DFT results

Q: What does r2SCAN meta-GGA give for NaOH (space group Cmc21)?
A: The D_calc is 2.26 g/cc, the ΔE vs. competing phases is -136 meV/atom and the cohesive energy per atom is 3.52 eV atom⁻¹.
In the lab, NaOH (Cmcm) shows a density of 2.03 g/cm³ and a cohesive energy of 999.75 kJ/mol (enthalpy of atomisation at 298.15 K).

Task: estimate the r2SCAN meta-GGA result for Ti5SiAs2 (space group Fmmm).
Answer: D_calc 5.57 g/cc, ΔE vs. competing phases 23 meV/atom, cohesive energy per atom 5.15 eV atom⁻¹ and DOS(EF) 0.62 per eV per atom

Q: What does r2SCAN meta-GGA give for monoclinic Mo2 Na1 S4 (space group C2/m)?
A: The D_calc is 4.25 g/cc, the ΔE vs. competing phases is 7 meV/atom, the cohesive energy per atom is 4.47 eV atom⁻¹ and the DOS(EF) is 0.16 per eV per atom.

Task: estimate the GGA-PBEsol result for hexagonal Na1 Nb1 O2 (space group P6_3/mmc).
Answer: D_calc 5.674 g/cc, avg. NN distance rNN 2.184 angstrom, unit-cell parameter a 2.946 angstrom, lattice parameter c 11.51 angstrom and mean distance between the sodium site and the 6 closest atoms 2.325 angstrom
As measured, Na1 Nb1 O2 (P63/mmc) has a = 2.955, c = 11.647 Å (diffraction).

Q: What does r2SCAN meta-GGA give for tetragonal Hf1 S1 Si1 (space group P4/nmm) (ISPIN = 1)?
A: The D_calc is 7.94 g/cc, the cohesive energy per atom is 5.92 eV atom⁻¹ and the DOS(EF) is 0.12 per eV per atom.

Task: estimate the GGA-PBE result for orthorhombic magnesium chromate(VI) (space group Cmcm).
Answer: D_calc 3.07 g/cc and cohesive energy per atom 5.18 eV atom⁻¹

Task: estimate the GGA-PBEsol result for Cu2Ge (space group P4/nmm).
Answer: D_calc 8.258 g/cc, avg. NN distance rNN 2.455 angstrom, unit-cell parameter a 3.669 angstrom, lattice parameter c 5.965 angstrom and mean distance between the germanium site and the 9 closest atoms 2.562 angstrom

Q: What does r2SCAN meta-GGA give for LiRaH3 (space group Pm-3m)?
A: The D_calc is 5.63 g/cc, the ΔE vs. competing phases is -52 meV/atom and the cohesive energy per atom is 2.57 eV atom⁻¹.

Q: What does r2SCAN meta-GGA give for cubic B1 Ru3 Ta1 (space group Pm-3m)?
A: The D_calc is 12.44 g/cc, the ΔE vs. competing phases is 92 meV/atom, the cohesive energy per atom is 6.95 eV atom⁻¹ and the DOS(EF) is 0.25 per eV per atom.

Q: What does GGA-PBE give for tetragonal disodium selenide (space group P4/nmm) (ISPIN = 1)?
A: The D_calc is 2.75 g/cc and the cohesive energy per atom is 2.60 eV atom⁻¹.
Measurements on Na2Se (Fm-3m) find a density of 2.62 g/cm³ (298 K) and a cohesive energy of 2.72 eV per atom (heats of formation).

Q: What does r2SCAN meta-GGA give for monoclinic Cs2 Gd1 In1 O4 (space group P2_1)?
A: The D_calc is 5.54 g/cc, the ΔE vs. competing phases is 43 meV/atom and the cohesive energy per atom is 4.60 eV atom⁻¹.

Task: estimate the r2SCAN meta-GGA result for Cs2PtHgCd (space group Immm).
Answer: D_calc 7.48 g/cc, cohesive energy per atom 1.95 eV atom⁻¹ and DOS(EF) 0.39 per eV per atom

Task: estimate the r2SCAN meta-GGA result for Lu2Cu2Se3S (space group P21).
Answer: D_calc 7.87 g/cc, ΔE vs. competing phases 58 meV/atom and cohesive energy per atom 4.73 eV atom⁻¹

Q: What does GGA-PBEsol give for tetragonal Ge2 La1 Ni2 (space group I4/mmm)?
A: The D_calc is 7.900 g/cc, the avg. NN distance rNN is 2.533 angstrom, the unit-cell parameter a is 4.157 angstrom, the lattice parameter c is 9.771 angstrom and the mean distance between the germanium site and the 5 closest atoms is 2.418 angstrom.
Measurements on it find a = 4.187, c = 9.918 Å (CeAl2Ga2 type).

Q: What does r²SCAN+U give for dwornikite (NiSO4·H2O)?
A: The D_calc is 3.34 g/cc and the ΔE vs. competing phases is -41 meV/atom.
Experimentally, NiSO4·H2O (C2/c) has a density of 3.357 g/cm³ (monoclinic, 293 K, X-ray density, powder X-ray diffraction).

Q: What does r2SCAN meta-GGA give for orthorhombic As2 Mo1 Se2 W1 (space group Amm2)?
A: The D_calc is 8.01 g/cc, the ΔE vs. competing phases is 126 meV/atom and the cohesive energy per atom is 4.38 eV atom⁻¹.